DFT results

DFT-r2SCAN run on AuPtRhBa6 (P-31c) finished: elastic modulus c11 = 34.4 GPa, elastic modulus c12 = 15.9 GPa, elastic modulus c13 = 12.9 GPa, elastic modulus c33 = 31.0 GPa, elastic modulus c44 = 8.8 GPa, elastic modulus c15 = 1.0 GPa
DFT-HSE06 run on HgIn2S4 (mercury indium sulfide) (Fd-3m) finished: calculated Eg (direct) = 1.70 eV [lab value: smallest direct gap 1.75 eV (optical reflection)]
DFT-r2SCAN run on HfRh2Ba3O9 (P-3m1) finished: calculated bandgap = 0.00 eV
DFT-r2SCAN run on Ti8O15(110) surface (C2/m) finished: E_surf = 0.78 J/m²
DFT-r2SCAN run on InVO4 (Pnc2), at 300 K finished: κL,a = 8.0 W/mK, lattice thermal conductivity κl in the b direction = 5.5 W/mK, κL along c = 3.3 W/mK
HSE06 with spin–orbit coupling run on InO (indium monoxide) (I4/mmm), mobile electrons finished: Seebeck coefficient α for a doping density of 1e+18/cm³ at 300 K = -284 μV/K, Seebeck coefficient α for a doping density of 1e+19/cm³ at 300 K = -114 μV/K, Seebeck coefficient α for a doping density of 1e+20/cm³ at 300 K = -29 μV/K
DFT-r2SCAN run on Rh4CoV4 (I4/mmm) finished: Im ε_inter at ħω = 3 eV = 30, Im ε_inter at ħω = 5 eV = 8.2
DFT-r2SCAN run on IrW3 (Pm-3n) finished: atomic volume = 15.6 Å^3/atom